1. Magnéli phase V5O9 [P-1]: r²SCAN Curie temperature TC 498 K, mean-field transition temperature TMF 750 K, paramagnetic Curie temperature θp 704 K, total magnon bandwidth W_mag 493 meV [experiment: Curie-Weiss temperature = -18 K (fit above the metal-insulator transition)]
2. La2MgRuO6 [R-3]: r²SCAN Curie temperature TC 39 K, mean-field transition temperature TMF 50 K, paramagnetic Curie temperature θp 50 K, total magnon bandwidth W_mag 18 meV, stiffness constant D in the magnon dispersion E = Dq² 62 meV Å², exchange stiffness A 0.40 pJ/m
3. CrMnBi2O6 [P1]: r2SCAN+U Curie temperature TC 48 K, mean-field transition temperature TMF 76 K, paramagnetic Curie temperature θp 73 K, total magnon bandwidth W_mag 23 meV, stiffness constant D in the magnon dispersion E = Dq² 23 meV Å², exchange stiffness A 0.52 pJ/m
4. V3SeBr7 [Cm]: r2SCAN+U+rVV10 Curie temperature TC 33 K, mean-field transition temperature TMF 82 K, paramagnetic Curie temperature θp 82 K, total magnon bandwidth W_mag 39 meV, stiffness constant D in the magnon dispersion E = Dq² 29 meV Å², exchange stiffness A 0.24 pJ/m
5. VSbS3 [Pnma]: r2SCAN+rVV10 Curie temperature TC 189 K, mean-field transition temperature TMF 1060 K, paramagnetic Curie temperature θp 1060 K, total magnon bandwidth W_mag 467 meV, stiffness constant D in the magnon dispersion E = Dq² 119 meV Å², exchange stiffness A 0.93 pJ/m
6. CsCr(CO3)2 [R-3]: r2SCAN+U Curie temperature TC 15 K, mean-field transition temperature TMF 30 K, paramagnetic Curie temperature θp 30 K, total magnon bandwidth W_mag 7.7 meV
7. CrCoRbF6 [C2/m]: r2SCAN+U Curie temperature TC 12 K, mean-field transition temperature TMF 26 K, paramagnetic Curie temperature θp -33 K, total magnon bandwidth W_mag 6.4 meV
8. IrO(Se2O5)(SeO3) [Cc]: r2SCAN+rVV10 Curie temperature TC 59 K, mean-field transition temperature TMF 114 K, paramagnetic Curie temperature θp 114 K, total magnon bandwidth W_mag 107 meV, stiffness constant D in the magnon dispersion E = Dq² 196 meV Å², exchange stiffness A 0.44 pJ/m
9. SnMn5Br12 [C2/m]: r2SCAN+U+rVV10 Curie temperature TC 14 K, mean-field transition temperature TMF 21 K, paramagnetic Curie temperature θp 14 K, total magnon bandwidth W_mag 3.4 meV
10. VMnRb2F6 [Fm-3m]: r2SCAN+U Curie temperature TC 3.9 K, mean-field transition temperature TMF 6.3 K, paramagnetic Curie temperature θp -8.1 K, total magnon bandwidth W_mag 0.98 meV, stiffness constant D in the magnon dispersion E = Dq² 5.2 meV Å², exchange stiffness A 0.03 pJ/m
11. V6WRu5 [Cmmm]: r²SCAN Curie temperature TC 239 K, mean-field transition temperature TMF 265 K, paramagnetic Curie temperature θp 264 K
12. CrGdO4 [I4122]: r2SCAN+U Curie temperature TC 43 K, mean-field transition temperature TMF 59 K, paramagnetic Curie temperature θp 3.4 K, total magnon bandwidth W_mag 62 meV, stiffness constant D in the magnon dispersion E = Dq² 16 meV Å², exchange stiffness A 0.61 pJ/m [experiment: CrGdO4 (I41/amd): Curie temperature = 21.3 K (for Cr, of the Cr moments, by magnetisation and heat capacity), Curie-Weiss temperature = 21.2 K (fitted between 30 K and room temperature, from the magnetic susceptibility, on a powder)]